Within r²SCAN, KAgSe in P4/nmm is found to have an average volume per atom of 26.1 Å^3/atom. Experimentally, KAgSe (P4/nmm) has a volume of 25.84 Å³/atom (diffraction).
Within GGA-PBEsol, LiGaAl in Cmmm is found to have an average volume per atom of 15.6 Å^3/atom.
Within DFT-LDA, LiAlTe2 (lithium aluminum ditelluride) in I-42d is found to have an average volume per atom of 28.5 Å^3/atom.
GaAs (gallium(III) arsenide) (at 1 GPa) was studied in PET-OMAD-S (machine-learned potential), where its average volume per atom equals 22.4 Å^3/atom. In experiments on GaAs (F-43m) at ambient pressure, the volume is 22.59 Å³/atom (diffraction).
B2 AgCd (-2.4% uniaxial strain along [111]) was studied in DFT-LDA, where its average volume per atom equals 16.9 Å^3/atom. In experiments on unstrained AgCd (Pm-3m), the volume is 18.46 Å³/atom (diffraction).
Within GGA-PBEsol, CsAcO2 in R3m is found to have an average volume per atom of 22.3 Å^3/atom.
fcc metallic lithium was studied in MACE-MPA-0 (machine-learned potential), where its average volume per atom equals 20.0 Å^3/atom. Experimentally, it has a volume of 21.35 Å³/atom (diffraction).
Within DFT-LDA, rock-salt CaS in Fm-3m (+2.4% biaxial strain in the (001) plane) is found to have an average volume per atom of 22.6 Å^3/atom. Measurements on unstrained CaS (Fm-3m) find a volume of 23.03 Å³/atom (diffraction).